Simulation summary

r²SCAN+rVV10 run on amorphous 74.2SiO2·20.8Na2O·5B2O3 (remark: a learned potential made the glass) finished: harmonic heat capacity (500 K) = 1.02 J/(g K), harmonic heat capacity (600 K) = 1.08 J/(g K)
r²SCAN+U+rVV10 run on rhombohedral CsCo2InCl8 (R-3) finished: energy above hull = 61 meV/atom, density = 3.44 g/cm³
r²SCAN run on orthorhombic Zr2Co2Al (Cmmm) finished: largest spin moment within a sphere = 0.95 μB
r²SCAN+U run on tetragonal VWO4 (I4_1md) finished: formation energy = -2.31 eV/atom
r²SCAN run on WO2F (P4/mmm) finished: volume = 14.4 Å³/atom
LDA run on rhombohedral ordered Rb0.5Na0.5HgBr3 (R-3), (11-20) facet, 10.7 Å film finished: surface electron affinity = 4.36 eV
r²SCAN with HSE06 band edges run on HfO2 (Pca21), S on O's site, site 4a at 0.13 0.43 0.36, in the growth that favours it most (remark: further charges may be stable) finished: formation energy with Fermi level at valence band top (charge +4) = -3.63 eV, formation energy with Fermi level at valence band top (charge +3) = -1.88 eV, formation energy with Fermi level at valence band top (charge +2) = -1.45 eV, formation energy with Fermi level at valence band top (charge +1) = 0.64 eV, formation energy with Fermi level at valence band top (charge 0) = 2.21 eV
r²SCAN run on orthorhombic IrPSe (Pca2_1) (remark: signs depend on the cell's orientation) finished: piezoelectric stress coefficient (e15) = 0.05 C/m², piezoelectric stress coefficient (e24) = -0.09 C/m², piezoelectric stress coefficient (e31) = 0.09 C/m², piezoelectric stress coefficient (e32) = -0.24 C/m², piezoelectric stress coefficient (e33) = 0.04 C/m²
r²SCAN with HSE06 band edges run on tetragonal ZrO2 (zirconium oxide) (P4_2/nmc), Fe replacing Zr, in the growth that favours it most (remark: further charges may be stable) finished: formation energy with Fermi level at valence band top (charge +2) = 0.12 eV, formation energy with Fermi level at valence band top (charge -1) = 3.55 eV
HSE run on monoclinic BiO2 (bismuth tetroxide) (C2/c) finished: calculated band gap = 2.35 eV; vs measured: optical gap = 2.0 eV (at an unstated temperature)
HSE run on 2H-tungsten diselenide (P6_3/mmc), O–P defect pair (O_{Se}–P_{Se}) finished: binding energy (positive if they attract) (Fermi level at the valence band's top) = 0.02 eV, binding energy (positive if they attract) (Fermi level at mid-gap) = 0.05 eV, binding energy (positive if they attract) (Fermi level at the conduction band's bottom) = 0.05 eV, binding energy (positive if they attract) (between neutral defects) = 0.02 eV
r²SCAN shifted to the HSE06 gap run on tetragonal Li2RaP2 (I4/mmm) finished: refractive index at 589 nm (across c) = 3.04, refractive index at 589 nm (along c) = 3.91
r²SCAN run on orthorhombic Nb3Mn (Immm) finished: permittivity at 633 nm (ε1) = -10, permittivity at 633 nm (ε2) = 28
GGA-PBEsol run on tetragonal Li2SrAg2 (P4/mmm), (102) facet finished: surface energy = 0.64 J/m2
r²SCAN with HSE06 band edges run on GaAlN2 (P3m1), O on N's site, site 1b at 1/3 2/3 0.87, in the growth that favours it most (remark: further charges may be stable) finished: formation energy with Fermi level at valence band top (charge +1) = -1.68 eV, formation energy with Fermi level at valence band top (charge -1) = 6.59 eV
HSE run on amorphous Ga2O3, S on Ga's site, mean over sites (remark: this method failed its lab check; a learned potential made the glass) finished: transition level above valence band (+2/+1) = 1.15 eV, transition level below conduction band (+2/+1) = 2.60 eV, transition level above valence band (+3/+1) = 2.45 eV, transition level below conduction band (+3/+1) = 1.30 eV
r²SCAN run on K2Pt (Fm-3m) finished: electrons per atom (filled shells, K 3p) = 6.0, band centre from the valence band top (filled shells, K 3p) = -13.80 eV, electrons per atom (filled shells, Pt 5d) = 9.7, band centre from the valence band top (filled shells, Pt 5d) = -0.13 eV
r²SCAN run on monoclinic Co3Te2Se2 (C2/m) finished: calculated band gap = 0.00 eV
r²SCAN run on tetragonal Ag2ZnO4 (I4_1/a) finished: mean electron effective mass = 2.00 m_e
r²SCAN run on tetragonal SrMgAsF (P4/nmm) finished: volume = 20.8 Å³/atom
r²SCAN+U+rVV10 run on rhombohedral MnGe3Br8 (R-3m) finished: largest spin moment within a sphere = 4.57 μB
r²SCAN+rVV10 with dielectric-dependent hybrid r²SCAN band edges run on P-4m2 AlGaAs2(112) [zincblende (110)] on P-4m2 AlInP2(112) [zincblende (110)], fit 2 (remark: not checked against measurements) finished: valence offset (film less substrate) = 0.43 eV, conduction offset (film less substrate) = -0.08 eV
r²SCAN+rVV10 run on orthorhombic CH6N2O3 (Pbcn) finished: electron density of states mass = 6.9 m_e, effective density of conduction states at 300 K = 4.6e+20 per cm³, distance to the next conduction band = 0.00 eV, hole mass = 4.9 m_e, hole density of states mass = 11 m_e, effective density of valence states at 300 K = 9.7e+20 per cm³
r²SCAN run on tetragonal CaLaPd4Si4 (P4/mmm) finished: calculated band gap = 0.00 eV
LDA run on tetragonal ordered Cd0.25Hg0.25Zn0.5S (I-42m) (remark: doubtful: it includes the strain energy of another functional's geometry) finished: formation energy = -0.67 eV/atom
r²SCAN run on Nd6LuMg22 (R3m), no spin finished: density = 3.45 g/cm³, states at Fermi level = 0.647 per eV per atom
LDA run on rhombohedral CoCuAl4 (R-3m) finished: density of states within about 0.2 eV of the Fermi level = 0.472 states/eV per atom
r²SCAN with HSE06 band edges run on HfNb on an a-SiO2 substrate (remark: a learned potential made the glass; doubtful) finished: hole barrier = 5.49 eV
r²SCAN run on cubic Ti2VCo (Fm-3m) finished: formation energy = -0.16 eV/atom
HSE06 + SOC run on orthorhombic BaPdS2 (Cmcm), n-type conduction finished: highest power factor over relaxation time (300 K) = 17 ×10¹⁰ W/(m K² s), highest power factor over relaxation time (600 K) = 39 ×10¹⁰ W/(m K² s), highest power factor over relaxation time (900 K) = 55 ×10¹⁰ W/(m K² s)
r²SCAN and r²SCAN+rVV10 run on Sr3PN (Pm-3m) finished: static dielectric constant = 73.5
r²SCAN+rVV10 with HSE06 band edges run on orthorhombic ZrTe5 (010)/cubic AlAs (111)A interface (remark: this method failed a lab check: a barrier's change between two metals on one substrate) finished: electron barrier = 0.835 eV, hole barrier = 1.14 eV